DFT results

Experimentally, Zn2Mo3O8 (P63mc) has a volume of 10.94 Å³/atom (diffraction). We ran revTPSS on Zn2Mo3O8 (No. 186) and found that its cell volume per atom is 11 A^3/atom.

We ran HSE06 on the O–C complex (O_{S}–C_{S}) in 2H-molybdenum disulfide (No. 194) (remark: C_S–O_S(-1) has its parts in two layers) and found that its spin magnetic moment in the -1 charge state is 1 Bohr magnetons.

When Na3MoO3N (No. 31) is calculated with r²SCAN + SOC, the spin splitting of the valence band is 0.00 meV and the spin splitting of the conduction band is 0.00 meV.

Experimentally, LaAg (Pm-3m) has a volume of 26.58 Å³/atom (diffraction). We ran HSE06 on LaAg (No. 63) and found that its cell volume per atom is 29 A^3/atom.

When BaAg2BiSb (No. 129) is calculated with r²SCAN+rVV10, the shear modulus μ is 22.0 GPa, the Young's modulus E is 58.3 GPa, the Poisson ratio is 0.33, the density is 8.19 g/cm3, the bulk modulus −V(∂P/∂V) is 56.0 GPa and the Ranganathan–Ostoja-Starzewski anisotropy index is 0.12.

When TbHoZn2As2O2 (No. 99) is calculated with r2SCAN, the ΔE to next CB is 0.06 eV, the effective hole mass is 0.40 m_0, the mdh* is 2.7 m_0 and the effective density of states in the valence band at 300 K is 1.1e+20 cm^-3.

When Sr6InCr(BO3)6 (No. 148) is calculated with r²SCAN+U, the elastic constant C15 is 9.9 GPa.

We ran r²SCAN+rVV10 on orthorhombic CoB(001)/orthorhombic LaYO3(110) and found that its shortest interfacial contact distance is 1.37 angstrom and its interfacial dipole shift is 2.63 eV.

We ran r2SCAN on amorphous Sn54Ga37Si9 oxide (remark: a learned potential made the glass) and found that its εs is 13.106.

We ran r2SCAN on Sr2RhIr3Ge4 (No. 115) and found that its principal EFG component Vzz at the Sr site is 1.68 ×10²¹ V/m², its strontium electric field gradient (EFG) asymmetry parameter is 0.41, its Sr quadrupolar coupling magnitude is 12.4 MHz, its highest nuclear quadrupole resonance frequency of strontium is 2.04 MHz and its rhodium electric field gradient (EFG) asymmetry parameter is 0.00.

When Rb3BS3 (No. 14) is calculated with r²SCAN+rVV10, the E above hull is 0.0 meV/atom, the cohesive energy is 3.81 eV per atom and the density is 2.97 g/cm3.

We ran r2SCAN on the (010) surface of BaCoS2 (P-1) (ending in S over Ba, from the bulk band edges) and found that its surface electron affinity (EA) is 3.4 eV.

When a Bi dopant on a Si site (Bi_{Si}) in a-SiN (atomic ratio Si:N = 42.9:57.1) (average over sites) is calculated with HSE06 (remark: this method failed its lab check in oxides; a learned potential made the glass; only 1 of 6 sites gave a value), the U_eff (q = -1) is 3.26 eV.

We ran r²SCANh on BaSrZr2O6 (P4/mmm) and found that its net magnetic moment μ is 0.0 Bohr magnetons per atom.

When In2Ga4NP4As (No. 1) (+0.5% (100) biaxial strain) is calculated with r2SCAN, the E(ε) − E(0) is 0.508 meV/atom and the ⟨σ∥⟩ (tension positive) is 0.785 GPa.

We ran r2SCAN on Ni21Ga2B6 (No. 225) (remark: metallic, and in good metals electrons carry most of the heat) and found that its Pugh's ductility index (B/G) is 2.63, its longitudinal wave velocity is 6.51 km/s, its transverse sound velocity is 3.27 km/s, its mean sound velocity vm is 3.67 km/s, its T_Debye is 513 K and its κ_min is 1.6 W m-1 K-1.